Calculated properties

When dititanium trioxide (Ti₂O₃) in Immm is calculated with PBEsol, the total magnetic moment per atom is 0.00 μB per atom.

When antifluorite disodium telluride (+1.6% uniaxial strain along [110]) is calculated with PBE, the E(ε) − E(0) is 1.023 meV per atom and the uniaxial tensile stress (negative in compression) is 0.461 GPa.

We ran MACE-MPA-0 (machine-learned potential) on rock-salt titanium(IV) carbide (+3.38% shear strain between [110] and [001]) and found that its E(ε) − E(0) is 6.491 meV per atom and its τ is 6.042 GPa.

We ran linear response in PBEsol on Li2MgZn in Fm-3m and found that its λ_ep is 0.50.

When HgTe in F-43m is calculated with PBEsol, the Voigt–Reuss–Hill shear modulus is 14.24 GPa, the Young's modulus (Voigt–Reuss–Hill average) is 38.40 GPa, the elastic modulus C11 is 52.77 GPa, the elastic modulus C12 is 36.79 GPa, the elastic modulus C44 is 20.97 GPa and the maximum zone-centre phonon frequency ω_max of the modelled cell is 132.7 cm^-1. Experimentally, HgTe (F-43m) has a shear modulus of 14.7 GPa, a Young's modulus of 39.4 GPa (290 K, Hill average from single-crystal stiffnesses), a C11 of 54.8 GPa (zincblende, 290 K), a C12 of 38.1 GPa (zincblende, 290 K) and a C44 of 21.1 GPa (single crystal).

When SSeZn₂ in P3m1 (+1.6% biaxial strain in the (0001) plane) is calculated with SevenNet-0 (machine-learned potential), the volume is 22.4 Å^3/atom.

When CrO3 in Ama2 is calculated with r2SCAN, the static k value is 6.0.

When 3C-carborundum in F4̄3m is calculated with time-dependent LDA, the main EELS peak energy (TDDFT) is 22.4 eV.

We ran r2SCAN on cobalt monohydride (CoH) in P6₃mc and found that its density is 7.17 g/cm^3, its decomposition energy (negative if stable) is 200 meV per atom, its cohesive energy (E_coh) is 3.33 eV per atom and its DOS at E_F is 0.61 per eV per atom.

When N₂TiZr in P6̄m2 is calculated with MACE-MPA-0 (machine-learned potential), the formation energy is -1.65 eV per atom.

When rock-salt sodium hydride is calculated with MS2, the directionally averaged hole effective mass (harmonic mean) is 1.553 m_0.

We ran r2SCAN on DyNaO₆Ti₂ in P2₁/m and found that its volume is 10.9 Å^3/atom.

When BiPbZr₄ in I4mm is calculated with r2SCAN, the density is 9.12 g/cm^3, the decomposition energy (negative if stable) is 11 meV per atom, the cohesive energy (E_coh) is 5.01 eV per atom and the DOS at E_F is 0.86 per eV per atom.

When Ge₂I₂Po in R3m is calculated with r2SCAN+rVV10, the density is 5.92 g/cm^3, the decomposition energy (negative if stable) is 80 meV per atom and the cohesive energy (E_coh) is 2.80 eV per atom.

We ran PW91 on α-Ti in P63/mmc and found that its near-Fermi-level density of states (DOS, window half-width ≈ 0.2 eV) is 1.105 states/eV per atom, its mean magnitude of the group velocity on the Fermi surface is 2.683 10⁵ m/s, its polarization-averaged intraband plasma energy is 3.844 eV, its basal-plane Drude plasma energy ħω_p is 3.807 eV, its bare c-axis plasma frequency ω_p,c is 3.917 eV and its direction-averaged resistivity scaling figure of merit (ρ_0λ) is 11.65 10⁻¹⁶ Ω m². In experiments on it, the plasma energy is 2.52 eV (Drude fit by eye to infrared optical constants).

When Cd₃MgSSe₃(112̄0) surface in R3m (6.4 Å film) is calculated with PBEsol, the mean NN distance is 2.527 Å, the film thickness measured between the outermost atomic centers is 4.697 Å and the closest atom–atom distance is 2.460 Å.

We ran r2SCAN on BaCs₂O₄ in I4̄2d and found that its density is 4.84 g/cm^3, its decomposition energy (negative if stable) is -3 meV per atom and its cohesive energy (E_coh) is 3.66 eV per atom.

When Li₂PbS₃ in Cmc2₁ is calculated with r2SCAN+rVV10, the density is 3.86 g/cm^3, the decomposition energy (negative if stable) is 137 meV per atom and the cohesive energy (E_coh) is 3.44 eV per atom.

We ran GFN1-xTB (tight binding) on As₃In₅P₂ in Imm2 and found that its Voigt–Reuss–Hill shear modulus is 17.81 GPa, its Young's modulus (Voigt–Reuss–Hill average) is 48.49 GPa, its ν_H is 0.361, its empirically estimated Vickers hardness is 2.689 GPa, its polycrystalline longitudinal sound velocity is 3.967 km s⁻¹ and its transverse sound velocity v_t of the polycrystalline aggregate is 1.848 km s⁻¹.

When AlGeNa in P4/nmm is calculated with r2SCAN, the formation energy is -0.26 eV per atom.

When P₄PdRu in P2₁ is calculated with r2SCAN, of the electrons alone, at long wavelengths, the refractive index anisotropy (Δn) is 0.109 and the refr. index is 4.955.

We ran r2SCAN on C₅Ta₄Tb in R3̄m and found that its density is 13.16 g/cm^3, its decomposition energy (negative if stable) is -3 meV per atom and its DOS at E_F is 0.26 per eV per atom.

We ran r2SCAN on BCl₃H₄Li₄ in Cc and found that its maximum electromechanical coupling coefficient k_t² is 4.4 %, its d_33,max is 18.2 pC/N, its e_33,max is 0.28 C/m², its max. clamped-film piezoelectric constant e31,f is 0.38 C/m², its maximum longitudinal piezoelectric voltage coefficient is 281.0 mV m/N and its maximum energy harvesting figure of merit e31,f²/ε is 2.4 GPa.

When BeNiTa in Imma is calculated with r2SCAN, the site magnetic moment (max.) is 0.39 μB, the magnetization is 0.27 T, the magnitude of the spin polarisation P at the Fermi energy is 12 % and the E(lowest non-FM order) − E(FM) is 12 meV per magnetic atom.

We ran r2SCAN on GdIr₂NbSb₂ in I4̄2d and found that its G-modulus is 67 GPa and its Young's modulus (Y) is 174 GPa.

When Al₂AsP in P4̄m2 (4 + 4 superlattice) is calculated with PBEsol, the volume is 21.7 Å^3/atom.

We ran PET-OMAD, anharmonic (SCPH), static frequency at 300 K (on a structure that the potential relaxed and DFT didn't) on Rh3TlInSe2 in R-3m (temperature: 300) and found that its lowest static optical phonon frequency at Γ (SCPH, ML potential, 300 K) is 69 cm^-1.

We ran r2SCAN+rVV10 on FeGaH₂O₄ in Pm and found that its formation energy is -1.60 eV per atom.

When Bi₂N₂U₃ in I4/mmm is calculated with r2SCAN, the site magnetic moment (max.) is 2.73 μB, the magnetization is 0.46 T, the magnitude of the spin polarisation P at the Fermi energy is 80 % and the E(lowest non-FM order) − E(FM) is 11 meV per magnetic atom.

When aluminium phosphite (Al₂(HPO₃)₃) in P6₃/m is calculated with HSE06, the calculated direct band gap is 8.37 eV.

When CoF₃H₄N in I4/mcm is calculated with r2SCAN+rVV10, the volume is 7.6 Å^3/atom.

When Ca₆Ni₂Sn in Immm is calculated with r2SCAN, the density is 3.14 g/cm^3, the cohesive energy (E_coh) is 3.03 eV per atom and the DOS at E_F is 0.46 per eV per atom.